Simulation summary

PtCu3Zn4 (I4/mmm) was studied in r²SCAN, where its atomic volume equals 12.9 Å3/atom.
Within mBJ, α-BeSO<sub>4</sub> ((001) biaxial strain, ε = +2%) is found to have a calculated E<sub>g</sub> of 10.25 eV.
Within r2SCAN+rVV10, tetragonal KSb (P4<sub>2</sub>, No. 77) is found to have a calculated direct gap E<sub>g</sub>^dir of 0.48 eV. Experimentally, KSb (P21/c) has a band gap of 0.9 eV.
monoclinic CoMnO<sub>5</sub>As (C2/c, No. 15) was studied in r2SCAN+U, where its magnetization M equals 0.00 μB/atom.
monoclinic MnBeKF<sub>6</sub> (C2/c, No. 15) was studied in r²SCAN, where its calculated E<sub>g</sub> equals 2.27 eV.
Within HSE06, PbHfF6 (Cmme) is found to have a calculated direct gap E<sub>g</sub>^dir of 6.71 eV.
Hg2WO4 (C2/c) (start: r²SCAN) was studied in GW (G₀W₀@r2SCAN), where its calculated E<sub>g</sub> equals 3.29 eV.
Within r²SCAN, hexagonal AgSrAs (P6<sub>3</sub>/mmc, No. 194) is found to have a magnetization M of 0.00 μB/atom.
MgNbVB6 (P-6m2) was studied in r²SCAN, where its modulus of elasticity in shear equals 228 GPa and its Young's modulus E equals 522 GPa.
Within Boltzmann equation in PET-MAD, on a structure that the potential relaxed and DFT didn't, YMg2ZnN3 (P63/mmc) (temperature: 300) is found to have an average lattice thermal conductivity at 300 K from the Boltzmann transport equation with a machine-learned potential of 13.17 W m-1 K-1, a BTE-calculated κ<sub>latt</sub> in the direction of easiest heat flow at 300 K (ML interatomic potential) of 14.95 W m-1 K-1, a lowest directional lattice thermal conductivity at 300 K from the Boltzmann transport equation with a machine-learning interatomic potential of 9.63 W m-1 K-1, a MLIP-based Boltzmann-transport lattice thermal conductivity anisotropy (highest/lowest direction) at 300 K of 1.55, a directionally averaged lattice thermal conductivity κ<sub>L</sub> of the isotopically pure crystal at 300 K from the phonon BTE with an ML potential of 13.84 W m-1 K-1 and a mean relative phonon linewidth at 300 K (BTE, machine-learning potential) of 1.2 %.
hexagonal GaP (P6<sub>4</sub>22, No. 181) was studied in r²SCAN, where its atomic volume equals 18.4 Å3/atom. As measured, GaP (F-43m) has a volume of 20.24 Å³/atom (diffraction).
Within PBE0@PBE, the (100) surface of Ga2Al3P3As2 (Imm2) (7.9 Å film) is found to have a CBM depth below vacuum of 3.60 eV.
Within MACE-MPA-0 (machine-learned potential), a neutral S vacancy (next to 2 Mo and 1 Re) in a sheet of MoReS4 (36-atom cell, from the pure elements) is found to have an energy of formation of 2.52 eV.
TaNbMoC2 (R3m) (on the lattice of ZrNbMoC2) was studied in PBEsol, where its room-temperature resistivity equals 33.0 micro-ohm cm.
Within r2SCAN+rVV10, Rb2Sb2Al2O7 (P-3m1) (on the lattice of K2Sb2Al2O7) is found to have a CBM effective mass of 0.65 m₀.
Within r²SCAN, hexagonal Mg<sub>3</sub>LaP<sub>3</sub> (P6<sub>3</sub>/mmc, No. 194) is found to have a magnetization M of 0.00 μB/atom.
Within LDA, zinc-blende SiGe (at a pressure of 1 GPa) is found to have an atomic volume of 20.4 Å3/atom.
hexagonal CuLuSi (P6<sub>3</sub>/mmc, No. 194) (wavelength: 633, thickness: 10) was studied in PBEsol, from the optical spectrum, where its plasma frequency of the conduction electrons equals 3.63 eV.
tetragonal Ni<sub>4</sub>PtFe<sub>5</sub> (P4/mmm, No. 123) was studied in LDA, where its magnetization M equals 1.55 μB/atom.
tetragonal NiFeAs (P4/nmm, No. 129) was studied in r²SCAN, where its density equals 8.11 g/cm^3, its energy relative to competing phases equals 80 meV per atom, its cohesive energy per atom equals 4.18 eV atom⁻¹ and its total density of states (TDOS) at E<sub>F</sub> equals 0.26 per eV per atom.
Within r²SCAN, orthorhombic HfCrLiO<sub>4</sub> (Imma, No. 74) is found to have an atomic volume of 11.3 Å3/atom.
monoclinic Eu<sub>5</sub>SiO<sub>4</sub>Cl<sub>6</sub> (C2/c, No. 15) was studied in r²SCAN, where its calculated E<sub>g</sub> equals 1.16 eV.
orthorhombic TiSiO<sub>4</sub> (Cmmm, No. 65) was studied in PBE, where its lowest optical-branch frequency at the BZ center (negative for an imaginary mode) equals 25.51 1/cm.
A neutral Cr vacancy in a sheet of GeCrTe3 (30-atom cell, from the pure elements) was studied in r²SCAN, where its energy of formation equals 3.01 eV.